DFT results

Crystal  Symmetry  System  Theory  Remark  Theoretical band-gap energy [eV]  lab value
HfTiNi2Sn2  Pm  -  HSE  -  0.5  -
C8H10N2  P21/c, no. 14  at 4 GPa  r²SCAN+D3(BJ)  -  6.0  -
K2CdTe2O6  R-3m, no. 166  -  HSE  -  4.8  -
Sb4SiSe4S4  Imm2, no. 44  -  HSE  -  1.2  -
β-cuprous mercuric iodide  -  uniaxial [001] strain of -1.5%  GFN1-xTB (tight binding)  -  2.9  Cu2HgI4 (I-42m): band gap 1.96 eV (film, optical measurement)
NbSe5  Cmcm, no. 63  -  r²SCAN+D4  -  0.0  -
Au5BiO5  C2/m  -  HSE  -  0.0  -
B8P6SbAs  Amm2  -  evGW0@PBEsol  -  1.6  -
Rb2PmPuTe4  P2/m  -  HSE  4f levels left out  1.9  -
TiLaAs2  C2/m, no. 12  -  r²SCAN+rVV10  -  0.0  -
tetragonal TlInTe2  I4/mcm  -  HSE  -  0.9  band gap 0.86 eV (indirect)
Al4PtPd3Y2  P-4m2, no. 115  -  r²SCAN  -  0.0  -
Ag2GeTe3  Cmc21  -  r²SCANh  -  0.8  Ag2GeTe3 (phase not stated): band gap 0.25 eV (existence of the compound disputed)